Computed values

We ran r2SCAN+U on Sr2NiWO6 in I4/m (remark: without LO-TO splitting) and found that its highest Γ-point phonon frequency is 853 cm⁻¹. As measured, it has a highest zone-centre phonon of 850 cm⁻¹ (powder, Raman). We ran r2SCAN+rVV10 on Fm-3m MnSe (100)/Cmm2 V₂MoO₈ (010) and found that its ideal work of separation is 1.18 J/m^2 and its minimum atom–atom distance between film and substrate is 2.17 Å. We ran r2SCAN meta-GGA on TaCrSi in #62 and found that its N(E_F) with SOC is 0.22 per eV per atom and its cohesive energy per atom with spin-orbit coupling (SOC) is 5.67 eV per atom. We ran r2SCAN meta-GGA on Pd(SeO₃)₂ in #14 and found that its stiffness coefficient c46 is 8.6 GPa. We ran HSE06 hybrid DFT on a C dopant on a P site (C_P) in In₃AsP₂ in #9 (4a (0.38, 0.42, 0.13)) and found that its ε(0/-1) − E_v is 0.03 eV and its E_c − ε(0/-1) is 1.04 eV. When an Ag dopant on a Ni site (Ag_Ni) in FePt₂Ni in #123 (1 in every 8 substituted) is calculated with PBEsol+DMFT, the long-time d-shell moment in the paramagnet (maximum over sites) is 2.790 Bohr magnetons and the largest unscreened (instantaneous) d-shell local moment is 2.955 Bohr magnetons. We ran r2SCAN meta-GGA on VSi in #198 (remark: without LO-TO splitting) and found that its highest Γ-point phonon frequency is 475 cm⁻¹. When FePd2Pt2 in I4/mmm is calculated with r2SCAN meta-GGA, the stiffness coefficient c11 is 353 GPa, the stiffness coefficient c12 is 115 GPa, the stiffness coefficient c13 is 170 GPa, the stiffness coefficient c33 is 280 GPa, the stiffness coefficient c44 is 86.4 GPa and the stiffness coefficient c66 is 39.8 GPa. When Rb₂Cu₉CdV₆O₂₆ in #6 is calculated with Boltzmann equation in r2SCAN+U (remark: without scattering by spins), the κ_L,max/κ_L,min at room temperature from the r²SCAN+U phonon BTE is 1.95, the lattice thermal conductivity along the least conductive direction at room temperature (BTE, r2SCAN+U) is 0.66 W m-1 K-1 and the κ_l,avg at room temperature from r²SCAN+U is 1.04 W m-1 K-1. When the interface between crystalline Mo₃Cr and a-HfO₂ is calculated with r2SCAN with HSE06 band edges (remark: a learned potential made the glass; doubtful), the Schottky barrier Φ_p is 3.977 eV. When K4InCl5 in C2/m is calculated with r2SCAN+rVV10, the VB1–VB2 splitting is 1.70 eV. When MgPdF₆ in #148 is calculated with r2SCAN meta-GGA, the one-dimensional rms displacement of Mg atoms at 298 K is 0.090 Å, the one-dimensional rms displacement of Pd atoms at 298 K is 0.077 Å and the one-dimensional rms displacement of F atoms at 298 K is 0.109 Å. When beta'-Mo₉O₂₆ is calculated with r2SCAN+U, the energy above hull (E_hull) is 0.0 meV per atom and the calculated density is 4.24 g/cc. When Cd₄ZnS₄Se in #160 is calculated with r2SCAN meta-GGA, the hole effective mass (harmonic mean over directions) is 0.353 m₀. When Mg₂ZrRh₄Sn in #123 is calculated with r2SCAN meta-GGA, the maximum ρλ over the transport axes is 26.8 ×10⁻¹⁶ Ω m². We ran optB86b-vdW on A-type Pr₂O₃ and found that its lattice parameter along the a axis is 3.886 Å and its cell length c is 6.049 Å. As measured, Pr2O3 (P-3m1) has a = 3.854, c = 6.007 Å (powder X-ray diffraction). We ran r2SCAN meta-GGA on Lu₂Co₁₅Ru₂ in #8 and found that its atomic volume is 12.7 Å^3/atom. When RbSc₅Te₈ in #12 is calculated with r2SCAN + SOC (remark: The undoped crystal's own electrons and holes change the coefficient by 10 μV/K or more up to 10¹⁹ per cm³ at 600 K and up to 10¹⁹ at 900 K, and the second set's often at heavier doping and lower temperature too. Those values hang on the gap, and on giving electrons and holes the same relaxation time. r2SCAN usually makes a gap too narrow. HSE06 gives these bands a gap of 0.71 eV), the Seebeck coefficient α at room temperature without doping is 245 μV K⁻¹, the Seebeck coefficient α at 600 K without doping is 133 μV K⁻¹ and the Seebeck coefficient α at 900 K without doping is 97 μV K⁻¹. We ran r2SCAN with HSE06 band edges on Ba on Y's site in Ba2Y2O5 in C2/m (remark: further charges may be stable) and found that its zero-phonon line energy E_ZPL for capture of an electron by the defect with charge 0 is 3.03 eV, its Franck–Condon shift for electron capture at charge 0 is 1.05 eV, its average vibrational quantum for electron capture by a centre of charge 0 is 47 meV, its Huang–Rhys factor (lower bound) for electron capture in the 0 charge state is 22.3, its classical activation energy for non-radiative electron capture by a centre of charge 0 is 0.93 eV and its luminescence band maximum for radiative capture of an electron by the defect with charge 0 is 1.98 eV. When CaBi₂S₄ in #97 is calculated with evGW0@r2SCAN, the calculated min. direct gap is 1.551 eV. We ran r2SCAN+rVV10 on MgGaAlTe4 in I-4 (at 600 K) and found that its frequency at 50% cumulative lattice thermal conductivity is 32 cm⁻¹ and its frequency at 90% cumulative lattice thermal conductivity is 75 cm⁻¹. We ran DFT (PBEsol) on ordered CdS₀.₂₅Se₀.₇₅ in #156 and found that its atomic volume is 27.4 Å^3/atom. When CaPdAl₃ in #107 is calculated with r2SCAN meta-GGA, the atomic volume is 19.6 Å^3/atom. When LaYAg₂ in #123 is calculated with r2SCAN meta-GGA, the stiffness coefficient c11 is 79.5 GPa, the stiffness coefficient c12 is 50.7 GPa, the stiffness coefficient c13 is 54.2 GPa, the stiffness coefficient c33 is 89.7 GPa, the stiffness coefficient c44 is 24.9 GPa and the stiffness coefficient c66 is 31.7 GPa. We ran r2SCAN meta-GGA on SrLaB12 in P4/mmm and found that its maximum ρλ over the transport axes is 33.0 ×10⁻¹⁶ Ω m². When Ca6Te2Se3 in C2/m is calculated with DFT-LDA, the Debye temperature from elastic constants is 291.6 K. When Ca4Ga2Sn5 in P2/m is calculated with r2SCAN meta-GGA, the electric field gradient (EFG) V_zz at gallium nuclei is -4.59 ×10²¹ V/m², the EFG asymmetry parameter η at the Ga site is 0.35, the Ga quadrupolar coupling magnitude is 19.0 MHz and the maximum gallium nuclear quadrupole resonance (NQR) frequency is 9.67 MHz. When FrK₂As in #225 is calculated with r2SCAN+rVV10, the energy above hull (E_hull) is 6 meV per atom, the calculated density is 4.39 g/cc and the formation energy with SOC is -0.440 eV per atom. We ran r2SCAN meta-GGA on Hf₂TiRh in #123 and found that its calculated electronic band gap is 0.00 eV. We ran DFT (PBEsol) on Cd₃SnS₂Te₂ in #156 (at 6 GPa) and found that its softest optical mode frequency at q = 0 (negative if unstable) is -36.15 cm⁻¹. We ran r2SCAN+U on TlCr₂SnO₈ in #12 and found that its unscreened plasma frequency is 0.80 eV, its √⟨v_F²⟩ is 1.25 ×10⁵ m/s, its ρ·λ is 105 ×10⁻¹⁶ Ω m², its minimum plasma energy ħω_p is 0.49 eV, its max. plasma freq. is 1.03 eV and its electrical resistivity times electron mean free path (ρ·λ) for transport along the best axis is 66.8 ×10⁻¹⁶ Ω m². We ran MACE-MPA-0 (machine-learned potential) on η-Ti₃N₂ in #166 (at 10 GPa) (remark: without LO-TO splitting) and found that its highest Γ-point phonon frequency is 573 cm⁻¹.